DFT results

Pt$_{9}$Cu$_{2}$Ag (P4/mmm, #123)
functional: r2SCAN
V/N: 14.8 Å³ per atom

Sc$_{6}$As$_{3}$Sb$_{2}$Bi (C2/m, #12)
functional: r2SCAN
V/N: 23.2 Å³ per atom

MoPd$_{3}$ (R$\bar{3}$m, #166)
functional: OFR2
V/N: 14.7 Å³ per atom

K3SmAs2S8 (#15)
functional: revPBE
V/N: 32.0 Å³ per atom
observed: volume 27.49 Å³/atom (220 K, diffraction)

orthorhombic LaGaO3 (Pnma)
functional: optB86b-vdW
V/N: 12.0 Å³ per atom
observed: volume 11.74 Å³/atom (diffraction)

Sr$_{2}$ScTaO$_{6}$ (P4/mmm, #123)
functional: MACE-MPA-0 (machine-learned potential)
V/N: 13.7 Å³ per atom

UAu$_{2}$B$_{2}$C (I4/mmm, #139)
functional: N12
V/N: 13.4 Å³ per atom

Ti$_{5}$Si (R32, #155)
functional: r2SCAN
V/N: 16.2 Å³ per atom

TiPtS$_{2}$Se$_{2}$ (P$\bar{3}$m1, #164)
functional: r2SCAN+rVV10
V/N: 20.5 Å³ per atom

Sr$_{2}$CoAuC (P4/mmm, #123)
functional: r2SCAN
V/N: 21.6 Å³ per atom

ordered Cs$_{0.5}$Li$_{0.5}$FeCl$_{4}$ (C2/m, #12)
functional: r2SCAN+U+rVV10
V/N: 28.2 Å³ per atom

LaCuH$_{4}$ (P2$_{1}$/m, #11)
functional: r2SCAN
V/N: 10.0 Å³ per atom

AgHgBr3 (C2/m)
functional: r2SCAN+D4
V/N: 30.4 Å³ per atom

Cu3VS2Te2 (Cmm2)
functional: PBEsol
V/N: 21.5 Å³ per atom

CsKRbLaI$_{6}$ (R3, #146)
functional: LDA
V/N: 47.9 Å³ per atom

ScTiN (P-6m2)
functional: PET-OMAD-S (machine-learned potential)
V/N: 13.6 Å³ per atom

La$_{4}$Ta$_{2}$O$_{11}$ (P$\bar{1}$, #2)
functional: r2SCAN
V/N: 14.5 Å³ per atom

Y$_{2}$FeAu (P4/mmm, #123), +1.5% (001) biaxial strain
functional: WC
V/N: 20.8 Å³ per atom

LiIn$_{2}$Ga$_{4}$ (Fmmm, #69)
functional: r2SCAN
V/N: 20.6 Å³ per atom

Sn$_{3}$(P$_{2}$O$_{7}$)$_{2}$ (P$\bar{1}$, #2)
functional: r2SCAN+rVV10
V/N: 15.1 Å³ per atom

B$_{6}$NAs$_{5}$ (Pmm2, #25)
functional: PET-OMat-S (machine-learned potential)
V/N: 12.5 Å³ per atom

ordered CaTiGe$_{0.25}$Si$_{0.75}$O$_{5}$ (P1, #1)
functional: r2SCAN
V/N: 11.7 Å³ per atom

Sc2Se3 (P-3m1)
functional: r2SCAN+rVV10
V/N: 24.5 Å³ per atom

BeCdSeTe (Pmm2, #25), +0.5% (100) biaxial strain
functional: PBEsol
V/N: 24.9 Å³ per atom

ScCu2 (I4/mmm)
functional: revTPSS
V/N: 14.6 Å³ per atom

Cs3MnO3 (P-1)
functional: r2SCAN
V/N: 23.6 Å³ per atom

TaOF$_{2}$ (P4/mmm, #123)
functional: MS0
V/N: 15.9 Å³ per atom

Ag$_{4}$HfF$_{10}$ (I4/m, #87)
functional: r2SCAN
V/N: 13.4 Å³ per atom

PdTl$_{2}$Br$_{6}$ (Fm$\bar{3}$m, #225)
functional: SevenNet-l3i5 (machine-learned potential)
V/N: 31.5 Å³ per atom

HfRuCoAl (Imm2)
functional: HISS
V/N: 14.1 Å³ per atom

Sn$_{3}$TeSe$_{5}$ (R3, #146), -0.75% (0001) biaxial strain
functional: r2SCAN+rVV10
V/N: 27.2 Å³ per atom

A15 V3Pd (Pm-3n), +1% uniaxial strain along [111]
functional: HSE06
V/N: 13.5 Å³ per atom
observed: unstrained V3Pd (Pm-3n): volume 13.96 Å³/atom (diffraction)